According to r2SCAN meta-GGA, AuNbZr₂ (P4/mmm) has a colour CIELAB (L*) of 80, a colour CIELAB (a*) of 1, a colour CIELAB (b*) of 4 and a colour CIELAB (C*) of 4.

At the HSE06 hybrid DFT level, TiMg₆O₈ (Fm3̄m) (uniaxial strain ∥ [001]: +2%) shows a volume of 10.1 Å³ per atom.

At the r2SCAN meta-GGA level, BaSrAgZn (Amm2) shows a reflectance (450 nm) of 53 %, a reflectance (550 nm) of 57 %, a reflectance (633 nm) of 68 % and a reflectance (650 nm) of 69 %.

At the r2SCAN meta-GGA level, UPdNaSe₃ (Cmcm) shows a band centre from the valence band top (filled shells, Se 4p) of -2.99 eV.

According to r2SCAN meta-GGA, Pb2O(SeO4) (C2/m) has a rms displacement at 298 K (O, a) of 0.142 Å, a rms displacement at 298 K (O, b) of 0.177 Å and a rms displacement at 298 K (O, c) of 0.166 Å.

According to r2SCAN meta-GGA, CaLa4Zn5 (P4/mmm) has a log moment slope with log volume of 2.82 and a hydrostatic bulk modulus of 45.2 GPa.

According to r2SCAN meta-GGA, MgCo2Zn3SnSi (P3m1) (1 + 1 superlattice) has an energy of formation of -0.03 eV per atom.

At the r2SCAN meta-GGA level, Mg3V2O8 (R-3m) shows a strongest infrared line of 840 cm-1, a strongest infrared line's intensity of 3075 km/mol, a total infrared intensity of 9286 km/mol and a highest polar longitudinal frequency of 950 cm-1.

At the r²SCAN with HSE06's shift level, glassy Si₂₄.₆B₈.₂Mg₆.₂O₄₇.₆N₁₃.₄ (remark: a learned potential made the glass) shows a calculated Tauc gap of 5.713 eV and a refractive index at 633 nm of 1.624.

At the r2SCAN meta-GGA level, GaRhPt₂ (P4/mmm) shows a mean Bader charge (Pt) of -0.43 e, a mean Bader charge (Rh) of -0.05 e and a mean Bader charge (Ga) of 0.91 e.

At the r2SCAN meta-GGA level, ZnTiZr₂C (P4/mmm) shows an energy of formation of -0.52 eV per atom.

According to r²SCAN+D3(BJ), InTe (R3m) ((0001) biaxial strain, ε = -1.5%) has a volume of 35.3 Å³ per atom. When unstrained InTe (Fm-3m) is measured, the volume is 29.22 Å³/atom (diffraction).

At the r2SCAN meta-GGA level, Al₈Pd₃Ca₃ (C2/m) shows an absorption of a small sphere in water (400 to 700 nm) of 16 μm²/μm³ and an absorption of a small sphere in water (700 to 1350 nm) of 4.1 μm²/μm³.

According to GW (G₀W₀@r²SCAN), Mo₃Zn₂O₈ (P6₃mc) has a calculated least direct gap of 2.93 eV, a quasiparticle weight at valence top of 0.76, a quasiparticle weight at conduction bottom of 0.74, a calculated band gap with spin-orbit coupling of 2.90 eV and a calculated least direct gap with spin-orbit coupling of 2.93 eV. When it is measured, the smallest direct gap is 1.9 eV (single crystal, photoelectrochemical photocurrent spectrum) and the band gap is 1.75 eV (polar hexagonal A2Mo3O8 (kamiokite type), single crystal, optical transmittance).

According to r²SCAN+rVV10, InSbSe (Cm) has a bulk modulus of 34 GPa.

According to r²SCAN+rVV10, C₁₂H₁₈Al₂Cl₆S₂ (C2/c) has a nearest neighbours (C–H) of 1.08 Å, a nearest neighbours (C–C) of 1.39 Å, a nearest neighbours (C–S) of 1.83 Å and a nearest neighbours (Al–Cl) of 2.12 Å.

According to HSE06 hybrid DFT, Ga on As's site next to Sn on Ga's site in zinc-blende GaAs (F-43m) (remark: Ga_As–Sn_Ga(-1) can rearrange into a lower defect) has a net spin moment (charge -1) of 0 μB.

At the r2SCAN meta-GGA level, CoPN₂ (Fdd2) shows a volume of 9.5 Å³ per atom.

According to r2SCAN meta-GGA, Fe₃Ta₂La (P4/mmm) has a log moment slope with log volume of 3.02 and a hydrostatic bulk modulus of 114 GPa.

According to r²SCAN+U+rVV10, CoI₂·2H₂O (P1̄) has a volume of 16.3 Å³ per atom.

At the r2SCAN meta-GGA level, Ge on Ga's site next to P on N's site in wurtzite GaN (P63mc) shows a lowest energy found relative to the nearest pair (charge +1, 3.23 Å apart) of 0.27 eV, a lowest energy found relative to the nearest pair (charge +1, 3.73 Å apart) of 0.19 eV, a lowest energy found relative to the nearest pair (charge +1, 3.74 Å apart) of 0.16 eV and a lowest energy found relative to the nearest pair (charge +1, 4.54 Å apart) of 0.12 eV.

At the r²SCAN+rVV10 level, CrGeTe₃ (R3̄) shows a barrier to sliding of 1.90 meV/Å² and a barrier to sliding, at the harder gap if there are two of 1.90 meV/Å².

According to PBEsol+D3, MgZnO2 (R-3m) has a volume of 9.4 Å³ per atom.

At the r²SCAN with HSE06 band edges level, interstitial Sr in Sr₂NO₆H₃ (P6̄2m) (remark: further charges may be stable) shows a unpaired electrons (charge +2) of 0.00 and a unpaired electrons (charge +1) of 1.

According to rigid-ion Morse (force field), Ba₂SiGeO₆ (P2₁) has a bulk modulus of 37 GPa.

According to HSE06 with spin-orbit coupling where it matters, at 300 K, Cd₂Sr₂SbAsF₂ (Pmma) (carriers: holes) has a density-of-states mass of the holes in HSE06 of 1.15 mₑ.

According to DD-RSH-CAM, interstitial N in YWN3 (P21/m) (remark: further charges may be stable) has a transition level above valence band (-1/-3) of 2.60 eV and a transition level below conduction band (-1/-3) of 0.16 eV.

At the r2SCAN meta-GGA level, KScH2As2O8 (C2/c) shows a rms displacement along one axis at 298 K (K) of 0.173 Å, a rms displacement along one axis at 298 K (Sc) of 0.085 Å, a rms displacement along one axis at 298 K (H) of 0.177 Å, a rms displacement along one axis at 298 K (As) of 0.092 Å and a rms displacement along one axis at 298 K (O) of 0.129 Å.

At the LAK level, SnLi₂GeS₄ (Cm) ((100) biaxial strain, ε = -1.5%) (remark: doubtful) shows a mean electron mass of 0.57 electron masses.

According to r²SCAN+rVV10, SnLiK₂Cl₅ (Cmc2₁) has an energy above hull of 77 meV/atom, a cohesive energy of 3.33 eV/atom, a density of 2.58 g/cm³ and a formation energy with spin-orbit coupling of -1.830 eV/atom.

According to r²SCAN+rVV10, NbCs₂Br₄F₂ (C2/m) has an energy above hull of 3 meV/atom, a cohesive energy of 3.97 eV/atom and a density of 4.16 g/cm³.

At the r²SCAN + spin-orbit coupling level, negative charge carriers (e⁻) in Bi₂GeSe₄ (R3m) (remark: The undoped crystal's own electrons and holes change the coefficient by 10 μV/K or more up to 10¹⁹ per cm³ at 300 K, up to 10²⁰ at 600 K and up to 10²⁰ at 900 K, and the second set's often at heavier doping and lower temperature too. Those values, of which some even have their sign reversed, hang on the overlap, and on giving electrons and holes the same relaxation time. r2SCAN can close a real gap. HSE06 gives these bands a gap of 0.03 eV) shows a Seebeck coefficient at 600 K (doping 1e+18 per cm³) of 21 μV/K, a Seebeck coefficient at 600 K (doping 1e+19 per cm³) of 8 μV/K, a Seebeck coefficient at 600 K (doping 1e+20 per cm³) of -79 μV/K and a Seebeck coefficient at 600 K (doping 1e+21 per cm³) of -74 μV/K.